Computed values

Compound & Space group & Case & lab value & Functional & Remark & Result \\
\hline
ScRhNiCu & F-43m & - & - & PET-OMat-S (machine-learned potential) & without LO-TO splitting & highest phonon wavenumber at q = 0 (without LO–TO splitting) 224 cm-1 \\
SrBi₂SnO₆ & R3, #146 & - & - & r2SCAN meta-GGA & - & max. phonon frequency 594 cm-1; maximum ω_LO(Γ) 594 cm-1 \\
La₂YP₂ & P4/mbm, #127 & - & - & r2SCAN+rVV10 & - & electric field gradient (EFG) V_zz at lanthanum nuclei -10.4 ×10²¹ V/m²; La quadrupolar asymmetry parameter η_Q 0.48; La quadrupolar coupling magnitude 51.8 MHz; frequency of the uppermost La NQR line 10.8 MHz; electric field gradient (EFG) V_zz at yttrium nuclei 0.50 ×10²¹ V/m²; Y quadrupolar asymmetry parameter η_Q 0.00 \\
rubidium hypophosphite & Pnma, #62 & - & - & HSE06 hybrid DFT & - & calculated direct gap E_g^dir 6.90 eV; calculated fundamental gap including spin–orbit effects 6.84 eV \\
ordered Mg₀.₂₅Cd₀.₇₅S₀.₇₅Se₀.₂₅ & P3m1, #156 & (0001) plane strained biaxially by -1.2% & - & r2SCAN meta-GGA & - & energy difference ΔE with respect to the unstrained lattice 2.107 meV per atom; mean biaxial stress (tension positive) -1.112 GPa \\
V₃O₂F₅ & Immm, #71 & evaluated at temperature T = 300 K & - & r2SCAN+U & - & upper cut-off frequency enclosing 50% of the integrated spectral thermal conductivity κ(ω) 49 cm-1; upper cut-off frequency enclosing 90% of the integrated spectral thermal conductivity κ(ω) 164 cm-1 \\
Ni2SiO4 & Fd-3m & - & formation enthalpy = -1390 kJ/mol, or -2.058 eV/atom (powder, 298.15 K) & r2SCAN meta-GGA & - & heat of formation -2.0 eV atom⁻¹ \\
MgAlGaSe4 & P222 & 3 + 3 superlattice & - & r2SCAN meta-GGA & - & heat of formation -1.0 eV atom⁻¹ \\
Y₆NiTe₅ & C2/m, #12 & - & - & r2SCAN+rVV10 & - & 46 component of the elastic stiffness tensor in Voigt notation 10.2 GPa \\
Ba7AgGa5Se15 & P31c & - & - & r2SCAN+rVV10 & - & shortest Ga–Se distance 2.32 Å; shortest Ag–Se distance 2.62 Å; shortest Ba–Se distance 3.23 Å \\
LiMnI₃ & C2/m, #12 & - & - & r2SCAN+U+rVV10 & - & electric field gradient (EFG) V_zz at lithium nuclei 0.058 ×10²¹ V/m²; Li quadrupolar asymmetry parameter η_Q 0.11; Li quadrupolar coupling magnitude 0.056 MHz; frequency of the uppermost Li NQR line 0.028 MHz; electric field gradient (EFG) V_zz at manganese nuclei -1.06 ×10²¹ V/m²; Mn quadrupolar asymmetry parameter η_Q 0.14 \\
SrCa₂ZnO₄ & Cmcm, #63 & - & - & MACE-MPA-0 (machine-learned potential) & - & heat of formation -2.6 eV atom⁻¹ \\
Tl₄LaNp₃O₁₂ & Im3̄m, #229 & - & - & r2SCAN meta-GGA & - & spacing between the uppermost valence band and the next one of like spin 0.37 eV \\
ThCr2Si2-type YbIr₂Si₂ & - & - & - & r2SCAN meta-GGA & - & 5d-projected electron count per Yb site in the occupied bands 2.0; E_F-referenced center of mass of the occupied Yb 5d partial DOS -4.37 eV; 4f-projected electron count per Yb site in the occupied bands 13.6; E_F-referenced center of mass of the occupied Yb 4f partial DOS -0.53 eV; 5d-projected electron count per Ir site in the occupied bands 8.1; E_F-referenced center of mass of the occupied Ir 5d partial DOS -3.75 eV \\
CsTiI₃ & C2/c, #15 & - & - & r2SCAN+U+rVV10 & - & linear pressure coefficient of E_g -100 meV/GPa; calculated ∂E_g/∂(ln V) 1.56 eV; calculated dE_g^dir/d ln V 1.23 eV; volume dependence of the magnetic moment, ∂ln m/∂ln V 0.13; bulk modulus −V(∂P/∂V) 15.6 GPa \\
ZnTe2 & Pa-3 & - & - & r2SCAN+rVV10 & - & B_0 53 GPa \\
iron(II) tantalate & P4₂/mnm, #136 & (100) surface & - & r2SCAN meta-GGA & - & γ_surf 1.1 J/m² \\
ordered HfGa₀.₅Al₀.₅ & Fm3̄m, #225 & - & - & DFT (PBEsol) & - & lowest ω_opt(Γ) (< 0 if imaginary) 107.2 cm-1 \\
nickel perchlorate & R3̄, #148 & evaluated at temperature T = 300 K & - & r2SCAN+rVV10 & - & median phonon mean free path for heat conduction 13 nm; median group speed of heat-conducting phonon modes 2.8 km s⁻¹; median τ_ph (heat carriers) 4.1 ps \\
Sr₂Ca₂Sb₂O & I4/mmm, #139 & - & - & HSE06 hybrid DFT & - & calculated direct gap E_g^dir 1.53 eV; calculated fundamental gap including spin–orbit effects 1.23 eV; calculated spin-orbit-corrected direct band-gap energy 1.32 eV \\
TiFe₃C & Pm3̄m, #221 & - & - & r2SCAN meta-GGA & - & average QTAIM atomic volume of Ti 10.3 Å³; average QTAIM atomic volume of Fe 12.3 Å³; average QTAIM atomic volume of C 8.9 Å³ \\
InCrCl₂F & P4/mmm, #123 & - & - & r2SCAN+U & - & electron effective mass m* 0.79 m0 \\
Zn₃BeTe₄ & P4̄3m, #215 & - & - & r2SCAN and r2SCAN+rVV10 & signs depend on the cell's orientation & ionic contribution to the clamped EO tensor element r41 -0.05 pm/V \\
Sc2Ti4O9 & Cc & - & - & r2SCAN+U & - & shear elastic modulus 77.0 GPa; modulus of elasticity 204 GPa; Poisson's ratio ν 0.32; ρ 4.23 g/cm^3; bulk modulus −V(∂P/∂V) 191 GPa; Ranganathan–Ostoja-Starzewski anisotropy index 0.07 \\
HfTiNb2 & F-43m & - & - & r2SCAN meta-GGA & - & reflectivity for light of wavelength 450 nm 47 %; reflectivity for light of wavelength 550 nm 44 %; reflectivity for light of wavelength 633 nm 54 %; reflectivity for light of wavelength 650 nm 56 % \\
ScCu2P2 & P-3m1 & - & - & r2SCAN meta-GGA & - & absorptive part ε_2 of the interband dielectric function averaged from 800 to 2500 nm 7.8 \\
cubic lead sulfide (110) with a cubic LiTl (110) overlayer & - & - & - & r2SCAN+rVV10 & this method failed a lab check: work of separation & ideal work of separation 0.961 J/m² \\
tetragonal lead titanate (100) with a monoclinic arsenic telluride (100) overlayer & - & - & - & r2SCAN+rVV10 & - & ideal work of separation 0.285 J/m²; shortest interatomic distance across the interface 2.92 Å; potential step due to the interface dipole -0.349 eV \\
LuPaO₄ & P4/mmm, #123 & - & - & r2SCAN meta-GGA & - & energy above the hull (EAH) 0.0 meV per atom; cohesive energy E_c 7.66 eV atom⁻¹; ρ 10.38 g/cm^3; heat of formation with spin-orbit effects included -3.991 eV atom⁻¹ \\
ScAlIrO₆ & P3̄1c, #163 & - & - & r2SCAN meta-GGA & - & energy above the hull (EAH) 56 meV per atom; cohesive energy E_c 5.80 eV atom⁻¹; ρ 6.22 g/cm^3; heat of formation with spin-orbit effects included -2.280 eV atom⁻¹; atomisation energy per atom including spin-orbit effects 5.73 eV atom⁻¹ \\
Cu₆SeS₃Cl₄ & R3, #146 & - & - & MACE-MPA-0 (machine-learned potential) & - & polycrystalline transverse sound velocity 1.588 km s⁻¹; Θ_D (elastic) 191.8 K \\
BaRuV2O8 & P-3 & - & - & r2SCAN meta-GGA & - & energy above the hull (EAH) 39 meV per atom; cohesive energy E_c 5.76 eV atom⁻¹; ρ 4.34 g/cm^3 \\